Simulation summary

BaSrTi2O6 in P4/mmm was studied in r²SCANh (remark: without LO-TO splitting), where its top zone-centre optical mode equals 734 cm-1.
tetragonal AuLiCuPSe4 in I-4 was studied in DFT (r2SCAN) (remark: without LO-TO splitting), where its top zone-centre optical mode equals 383 cm-1.
monoclinic AsSBr in P21/c was studied in r²SCAN+rVV10 (remark: without LO-TO splitting), where its top zone-centre optical mode equals 380 cm-1.
Within N12, trigonal InGa5As3Sb3 in P3m1 ((0001)-plane biaxial strain: +2.4%, cell clamped out of plane) (remark: without LO-TO splitting) is found to have a top zone-centre optical mode of 247 cm-1.
Within DFT (PBEsol), tetragonal CdP2 (remark: without LO-TO splitting) is found to have a top zone-centre optical mode of 464 cm-1. In the lab, CdP2 (P43212) shows a highest zone-centre phonon of 465.7 cm⁻¹ (single crystal, infrared reflectance).
chalcostibite CuSbS2 ((001) plane strained biaxially by -1.6%) was studied in DFT (r2SCAN) (remark: without LO-TO splitting), where its top zone-centre optical mode equals 349 cm-1. Experimentally, CuSbS2 (orthorhombic chalcostibite, Pnma) has a highest zone-centre phonon of 332 cm⁻¹ (film, Raman spectroscopy).
monoclinic Pb7Sn3 in C2/m ((001) plane strained biaxially by +2%) was studied in DFT (PBEsol) (remark: without LO-TO splitting), where its top zone-centre optical mode equals 83 cm-1.
Within r²SCAN+U, YCr(BO3)2 in R-3 (remark: without LO-TO splitting) is found to have a top zone-centre optical mode of 1253 cm-1.
Y6GaSb2 in P-62m was studied in DFT (PBEsol) (remark: without LO-TO splitting), where its top zone-centre optical mode equals 188 cm-1.
GdCrO3 in Pnma was studied in r²SCAN+U (remark: without LO-TO splitting), where its top zone-centre optical mode equals 706 cm-1.
8H-BaMnO3 was studied in r²SCAN+U (remark: without LO-TO splitting), where its top zone-centre optical mode equals 725 cm-1. Measurements on BaMnO3 (P63mc) find a highest zone-centre phonon of 660 cm⁻¹ (single crystal, 295 K, Raman).
monoclinic MgCs2SiTeSe3 in Cm was studied in PET-OMat-S (machine-learned potential) (remark: without LO-TO splitting), where its top zone-centre optical mode equals 390 cm-1.
Rb2Sr2AsSb in P4mm was studied in DFT (r2SCAN) (remark: without LO-TO splitting), where its top zone-centre optical mode equals 148 cm-1.
BaAl4 in I4/mmm (-0.75% biaxial strain in the (001) plane) was studied in PET-OMAD-S (machine-learned potential) (remark: without LO-TO splitting), where its top zone-centre optical mode equals 324 cm-1.
Within r²SCAN+rVV10, orthorhombic Ba5P9 in Fdd2 (remark: without LO-TO splitting) is found to have a top zone-centre optical mode of 472 cm-1.
Within DFT (r2SCAN), hexagonal Mg15Si in P-6m2 (remark: without LO-TO splitting) is found to have a top zone-centre optical mode of 281 cm-1.
trigonal Ta4Cr2C3 in P3m1 was studied in hybrid DFT (HSE06) (remark: without LO-TO splitting), where its top zone-centre optical mode equals 712 cm-1.
Within DFT (r2SCAN), orthorhombic BaGa2O3S in Imm2 (remark: without LO-TO splitting) is found to have a top zone-centre optical mode of 776 cm-1.
La3AuO6 in P2/m was studied in DFT (r2SCAN) (remark: without LO-TO splitting), where its top zone-centre optical mode equals 629 cm-1.
CaLu2O4 in Fd-3m was studied in DFT (r2SCAN) (remark: without LO-TO splitting), where its top zone-centre optical mode equals 590 cm-1.
hexagonal Ti3Ir2PdAl3 in P-62m was studied in DFT (PBEsol) (remark: without LO-TO splitting), where its top zone-centre optical mode equals 372 cm-1.
Within DFT-LDA, rhombohedral TiGaCl6 in R-3 (remark: without LO-TO splitting) is found to have a top zone-centre optical mode of 301 cm-1.
Within DFT (PBEsol), monoclinic AgIn2Sn in Cm (remark: without LO-TO splitting) is found to have a top zone-centre optical mode of 131 cm-1.
triclinic V2S3 in P-1 was studied in DFT (r2SCAN) (remark: without LO-TO splitting), where its top zone-centre optical mode equals 375 cm-1.
Within DFT (PBEsol), monoclinic Cd6SeS3Te2 in C2 (+1.2% shear, axes [100] and [010]) (remark: without LO-TO splitting) is found to have a top zone-centre optical mode of 266 cm-1.
Within PET-OMAD-S (machine-learned potential), orthorhombic Cu2HgGeS2Te2 in Fmm2 (remark: without LO-TO splitting) is found to have a top zone-centre optical mode of 304 cm-1.
monoclinic PdCu4Ag2In2 in C2/m was studied in PET-OMat-S (machine-learned potential) (remark: without LO-TO splitting), where its top zone-centre optical mode equals 179 cm-1.
CaBO2(OH) in P21/c was studied in DFT (r2SCAN) (remark: without LO-TO splitting), where its top zone-centre optical mode equals 2936 cm-1.
AuAg2SiSe4 in I-42m was studied in DFT (PBEsol) (remark: without LO-TO splitting), where its top zone-centre optical mode equals 380 cm-1.
trigonal GeRu2O6 in P-31m was studied in GAM (remark: without LO-TO splitting), where its top zone-centre optical mode equals 672 cm-1.
Al5As4Sb in I-4 (+0.8% uniaxial strain along [001]) was studied in DFT (r2SCAN) (remark: without LO-TO splitting), where its top zone-centre optical mode equals 350 cm-1.
Within MACE-MPA-0 (machine-learned potential), monoclinic BaSP2O8 in C2/m (remark: without LO-TO splitting) is found to have a top zone-centre optical mode of 1103 cm-1.